| Compound | Space group | System | expt. | Theory | Mean atomic volume [Å³/atom] |
|---|---|---|---|---|---|
| rocksalt sodium fluoride | #225 | - | volume = 12.44 Å³/atom (303 K, diffraction) | DFT-PBEsol | 12.4 |
| ordered Hf0.5Zr0.5Ge0.5Si0.5 | #123 | - | - | AM05 | 19.2 |
| L12 Cu3Pt | - | under 4.5 GPa pressure | - | MEAM (force field) | 12.4 |
| uranium zirconium carbide (UZrC2) | #166 | - | - | DFT (r2SCAN) | 14.3 |
| strontium samarium cobalt oxide (SrSmCoO4) | #107 | - | - | DFT (r2SCAN) | 12.2 |
| diamond-cubic germanium | #227 | - | volume = 22.64 Å³/atom (298 K, diffraction) | DFT-PBEsol | 22.8 |
| ordered LiBr0.5Cl1.5 | #166 | - | - | DFT (r2SCAN) | 21.4 |
| ordered In0.5Ga0.5N | #160 | - | - | DFT-PBEsol | 13.4 |
| ScI3Cl2 | #15 | - | - | r²SCAN+rVV10 | 38.4 |
| BeTe | F-43m | - | - | MS2 | 22.2 |
| zirconium ruthenium hydride (Zr2RuH) | #140 | - | - | DFT-PBE | 15.4 |
| BaLu2F8 | I-4m2 | - | - | DFT-PBE | 17.2 |
| Na-Li-Mg-Tl compound Na2Li2MgTl5 | #127 | - | - | DFT (r2SCAN) | 24.8 |
| calcium rhodium arsenide (CaRh2As2) | #139 | - | - | DFT-PBE | 18.9 |
| PbBe2P2O8 | #14 | - | - | r²SCAN+rVV10 | 11.6 |
| titanium tungsten aluminum carbide (TiWAlC) | #187 | - | - | PET-OMAD-S (machine-learned potential) | 13.2 |